DFT results

Formula & Space group & Method & Result & expt. \\
\hline
Ir3PtCu2B3 & Amm2 & r2SCAN & atomic volume 11.4 Å^3/atom & - \\
Ti$_2$SrBaOSe$_2$F$_2$ & I4mm & r2SCAN & O-site V$_{zz}$ 2.29 ×10²¹ V/m²; EFG asymmetry parameter η at the O site 0.00; magnitude of e²qQ/h at the O site 1.42 MHz; highest zero-field quadrupole resonance frequency of the O nuclei 0.425 MHz; F-site V$_{zz}$ -1.29 ×10²¹ V/m²; EFG asymmetry parameter η at the F site 0.20 & - \\
Zn$_2$Pd$_8$P & P4/mmm & r2SCAN & g(E$_F$) 0.57 per eV per atom & - \\
AuAgSr$_2$P$_2$ & P-6m2 & r2SCAN & shortest Ag–P distance 2.52 Å; shortest Au–P distance 2.52 Å; shortest Sr–Au distance 3.29 Å & - \\
PdNi$_6$Ca$_3$B$_2$ & R-3m & r2SCAN & bulk modulus K 114 GPa & - \\
CaMoB$_2$O$_6$ & C2/c & r²SCAN+U & E above hull 67 meV per atom; mass per unit volume 3.80 g/cm^3 & - \\
ScNbO$_4$ (scandium orthoniobate) & C2/m & GW (G₀W₀@PBEsol) & calculated E$_{gap}$ 5.08 eV & ScNbO4 (monoclinic wolframite-type, P2/c): band gap = 4.8 eV (powder, UV-vis diffuse reflectance) \\
Ru$_4$CoSc$_5$ & P4/mmm & r2SCAN & ΔE$_f$ -0.51 eV/atom & - \\